r²SCAN shifted to the HSE06 gap + SOC predicts that bismuth telluride in Fmm2 has a refractive index extrapolated to infinite wavelength of 5.47, a clamped-ion dielectric permittivity ε(∞) of 29.9, a refractive index at 589 nm of 4.36, a static electronic birefringence of 0.878, a refractive-index anisotropy at 589 nm of 1.144 and a direct absorption edge (α = 1 μm⁻¹) of 0.29 eV. As measured, Bi2Te3 (R-3m) has a refractive index of 9.2 (single crystal, at 11000 nm, 118 K, infrared) and an electronic permittivity of 85 (in the basal plane).

r²SCAN predicts that BaMg5Cu2 in Immm has a heat of formation of -0.1 eV atom⁻¹.

MACE-MPA-0 (machine-learned potential) predicts that CuZn2GaTe4 in I-42m (+1.6% biaxial strain in the (100) plane, other dimensions held) has an E_strain of 4.419 meV/atom and a mean in-plane stress σ∥ (positive = tensile) of 1.464 GPa.

HSE06+BSE predicts that K2H6GeO6 in R-3 has a binding energy Eb of the lowest-energy direct exciton of 0.889 eV and a n(589 nm) with excitonic effects of 1.724.